Simulation summary

We ran HSE06@PBE on rhombohedral NaN3 (uniaxial [0001] strain of +1%) and found that its calculated band-gap energy is 5.25 eV.

When orthorhombic CaZn2 (Imma, No. 74) is calculated with r2SCAN, the ρ is 4.58 g cm⁻³, the decomposition energy ΔEd (compound minus competing phases) is -37 meV per atom and the electronic DOS g(EF) is 0.45 per eV per atom.

We ran PBEsol on cubic Nb12AlSiSb2 (Fm-3, No. 202) and found that its V/N is 17.3 Å^3/atom.

When hexagonal LiYPd2As2 (P63/mmc, No. 194) is calculated with anisotropic Eliashberg theory in PBEsol, the anisotropic Eliashberg Tc is 2.3 K.

We ran r2SCAN on monoclinic LiGe2As3 (Cc, No. 9) and found that its calculated minimum vertical gap between the valence and conduction bands is 0.62 eV.

When Sb incorporated on the Se sublattice (Sb_{Se}) (next to 3 W) in hexagonal WSnSe4 (P-6m2, No. 187) (x_Sb = 6.25%) is calculated with r2SCAN (remark: doubtful: the average over energy may be far from the value at the Fermi level itself, and can even change the other way), the DOS within ~0.4 eV of EF is 0.277 states/eV per atom.

When orthorhombic Sr2Rh (Pnma, No. 62) is calculated with r2SCAN, the enthalpy of formation is -0.14 eV atom⁻¹.

When Zn incorporated on the Al sublattice (Zn_{Al}) (site 2 of 2) in tetragonal InGaAl2N4 (I-4, No. 82) (substitution level 1/8) is calculated with PBE (remark: doubtful), the total magnetization of the cell is 0.379 μ_B and the maximum local spin moment is 0.053 μ_B.

When HfZrSi2 (Pmc21) is calculated with PBE, the enthalpy of formation is -0.88 eV atom⁻¹.

We ran r2SCAN on tetragonal TiMoN (I41md, No. 109) and found that its lowest optical phonon frequency at Γ (imaginary shown as negative) is 118.7 cm⁻¹.

We ran r2SCAN+U on CsNi2CoO6 (P-31m) and found that its enthalpy of formation is -1.16 eV atom⁻¹.

When monoclinic Ca2MnSbO6 (P21/c, No. 14) is calculated with PBE, the largest atom-resolved magnetic moment is 3.09 μ_B, the spontaneous magnetization is 0.00 T, the absolute value of the spin polarization at EF is 0.0 % and the energy change from FM to the most stable non-FM ordering is -14 meV per magnetic atom.

When cubic PbF2 (Fm-3m, No. 225) is calculated with PBEsol, the GH is 24.08 GPa, the VRH Young's modulus is 65.45 GPa, the elastic stiffness constant C11 is 113.1 GPa, the elastic stiffness constant C12 is 59.58 GPa, the elastic stiffness constant C44 is 22.44 GPa and the polycrystalline Poisson's ratio ν (Hill average) is 0.359. Experiment gives PbF2 (Fm-3m) a shear modulus of 22.7 GPa (β), a Young's modulus of 60.6 GPa (β), a C11 of 88.8 GPa (cubic, single crystal, 300 K), a C12 of 47.2 GPa (fluorite, single crystal), a C44 of 24.54 GPa (cubic, single crystal, 300 K) and a Poisson's ratio of 0.333 (fluorite, 300 K, Hill average of single-crystal elastic constants, ultrasonic pulse).

We ran HSE06 on orthorhombic SrTa2O6 (Pbcn, No. 60) and found that its enthalpy of formation is -3.09 eV atom⁻¹.

When monoclinic Sc3Ga5O12 (Pm, No. 6) is calculated with r2SCAN, the average electron effective mass is 0.41 m_e.

When Cs2Po (Fm-3m) is calculated with r2SCAN+rVV10, the magnetic moment is 0.00 μB per atom.

When stannite Cu2CdSiTe4 is calculated with PBEsol (remark: without LO-TO splitting), the highest optical phonon frequency at Γ is 350 cm⁻¹.

We ran r2SCAN on rhombohedral Sc2CrBe3 (R-3m, No. 166) (non-spin-polarized) and found that its V/N is 13.4 Å^3/atom.

When triclinic AgTiF6 (P-1, No. 2) is calculated with r2SCAN, the ρ is 4.04 g cm⁻³, the decomposition energy ΔEd (compound minus competing phases) is -6 meV per atom and the energy of cohesion is 4.37 eV atom⁻¹.

We ran HSE06@PBE on tetragonal Be2SeS (P-4m2, No. 115) ((4+4) SL) and found that its calculated band-gap energy is 3.34 eV.

When orthorhombic InGaN2 (Pmn21, No. 31) is calculated with r2SCAN+D3(BJ), the calculated lowest direct bandgap is 0.662 eV. Experimentally, In0.5Ga0.5N (alloy, wurtzite, P63mc) has a band gap of 1.75 eV (film, 295 K, optical absorption).

When tetragonal Tl2AgAsS4 (I-42m, No. 121) (gap: HSE06, wavelength: 589, thickness: 500) is calculated with r2SCAN+rVV10 with independent particles and HSE06's gap, the IPA optical dielectric constant is 7.66.

When trigonal AlB2N2P (P3m1, No. 156) (-2% biaxial strain parallel to (0001)) is calculated with r2SCAN, the cell length a is 2.928 Å, the c is 7.468 Å, the ρ is 3.223 g cm⁻³, the mean NN distance is 1.647 Å, the shortest center-to-vertex distance in the Al coordination polyhedron is 1.828 Å and the distance from aluminum to the furthest atom in its first coordination sphere is 1.828 Å.

When zinc-blende AlAs (F-43m, No. 216) (uniaxial [001] strain of -1.6%) is calculated with GFN1-xTB (tight binding), the V/N is 21.6 Å^3/atom. As measured, unstrained AlAs (F-43m) has a volume of 22.67 Å³/atom (diffraction).

We ran r2SCAN+D4 on CdCl2-type CdBr2 and found that its enthalpy of formation is -1.06 eV atom⁻¹. In the lab, it shows a formation enthalpy of -314.8 kJ/mol (298 K).

When zinc-blende ZnS (F-43m) is calculated with PBEsol, the elastic stiffness constant C44 is 48.40 GPa, the polycrystalline Poisson's ratio ν (Hill average) is 0.311, the polycrystalline longitudinal sound velocity is 5.462 km/s, the vt (polycrystal) is 2.859 km/s and the Debye temperature (elastic) is 355.9 K. Measurements on it find a C44 of 45.1 GPa (cubic, single crystal, 298 K, adiabatic), a Poisson's ratio of 0.29 (sphalerite, CVD material), a longitudinal speed of sound of 5.31 km/s (sphalerite, mean value for mineral), a transverse speed of sound of 2.776 km/s (295 K, Voigt-Reuss-Hill average of measured elastic constants) and a Debye temperature of 315 K (zincblende).

When tetragonal ThNI (P4/nmm, No. 129) is calculated with r2SCAN+D4 (remark: without LO-TO splitting), the highest optical phonon frequency at Γ is 573 cm⁻¹.

When hexagonal ScTaN2 (P63/mmc, No. 194) is calculated with PBE, the ρ is 9.72 g cm⁻³, the decomposition energy ΔEd (compound minus competing phases) is -118 meV per atom, the energy of cohesion is 7.34 eV atom⁻¹ and the electronic DOS g(EF) is 0.01 per eV per atom.

When hexagonal Hg3AsTe4Cl (P63mc, No. 186) is calculated with r2SCAN+rVV10, the enthalpy of formation is -0.25 eV atom⁻¹.

We ran PBEsol on ZrVB2 (P4/mmm) and found that its lowest optical phonon frequency at Γ (imaginary shown as negative) is 202.8 cm⁻¹, its ρab (phonon-limited, 300 K) is 9.645 uOhm cm, its phonon-limited resistivity along the c axis at room temperature is 9.671 uOhm cm, its λ is 0.332 and its electron mean free path (EMFP) at room temperature is 10.23 nm.

When CuAu-ordered InGaP2 (P-4m2) is calculated with PBEsol, the GH is 40.48 GPa, the VRH Young's modulus is 102.9 GPa, the ω_max(Γ) of the simulation cell is 340.4 cm⁻¹, the energy of mixing ΔE_mix (reference states: InP and GaP, both in space group F-43m) is 24.39 meV per atom, the polycrystalline Poisson's ratio ν (Hill average) is 0.271 and the polycrystalline longitudinal sound velocity is 5.334 km/s.

When cubic Cs2RbInF6 (Fm-3m, No. 225) is calculated with r2SCAN, the ρ is 4.55 g cm⁻³, the decomposition energy ΔEd (compound minus competing phases) is -17 meV per atom and the energy of cohesion is 3.97 eV atom⁻¹.